Simulation summary

1. C10H4ClMnO4S (P-1): r²SCAN+rVV10 m_e* at 10° from b 8.2 m_e, effective electron mass at 19° to the [1−11] direction 20 m_e, effective electron mass at 17° to the a* axis 41 m_e
2. TiNb2 (I4/mmm): r²SCAN unsigned quadrupole coupling constant (QCC) of Nb 2.71 MHz, highest-frequency Nb NQR line 0.452 MHz
3. 2H-WS2 (P63/mmc), Mo dopant on a W site paired with a H interstitial: HSE06 pair binding energy (positive means attraction) for Fermi energy at the valence band edge 0.00 eV, pair binding energy (positive means attraction) for Fermi energy at mid-gap 0.00 eV, pair binding energy (positive means attraction) for Fermi energy at the conduction band edge 0.27 eV, pair binding energy (positive means attraction) for neutral pair from neutral constituents 0.24 eV
4. C7BrF4N (Pna21), P = 2 GPa: r²SCAN+D3(BJ) V/N 12 Å^3/atom; vs measured: C7BrF4N (Pna21) at ambient pressure: volume = 14.34 Å³/atom (180 K, diffraction)
5. wurtzite CuI (P63mc): r²SCAN+rVV10 and r²SCAN Froehlich coupling parameter of the electron polaron 0.304, electron polaron binding energy 5.8 meV, e⁻ polaron eff. mass 0.19 m_e, hole Fröhlich coupling constant 0.665, E_b (hole polaron) 13 meV, hole polaron effective mass 1.1 m_e
6. LaBi2 (Cmmm): r²SCAN+rVV10 barycentre of the filled part of the Bi 6p band referenced to the Fermi energy -2.69 eV
7. ZnGa3 (Pm-3m): PBEsol modulus of rigidity (G) 10 GPa, elastic modulus 29 GPa
8. BaCa2Ti2H14 (I4/mmm): r²SCAN with spin–orbit coupling intrinsic thermopower at 900 K 63 μV K⁻¹
9. Nb3Se5 (P1), Se 3d, reference: 2H-NbSe2, in space group 194: r²SCAN Fermi-referenced E_B 54.22 eV, shift in binding energy 1.12 eV, initial-state contribution to the core-level shift 0.87 eV, core-level shift due to final-state effects 0.25 eV
10. YCu (Cmcm): r²SCAN E_f -0.2 eV atom⁻¹; vs measured: YCu (Pm-3m): formation enthalpy = -39 kJ/mol
11. CsVSe3 (C2221), (110) surface, t_film = 6.5 Å: HISS calculated minimum direct band gap 0.270 eV
12. WMoTeSe3 (P-6m2): r²SCAN+rVV10 (remark: without LO-TO splitting) highest Γ-point phonon frequency 349 cm⁻¹